{"compound": "CoPS3", "space_group": "No. 12", "method": "revPBE+D3", "Co spin moment [μB]": 0.73, "lab value": "ordered moment 3.4 μB (monoclinic layered van der Waals, for Co, neutron diffraction)"}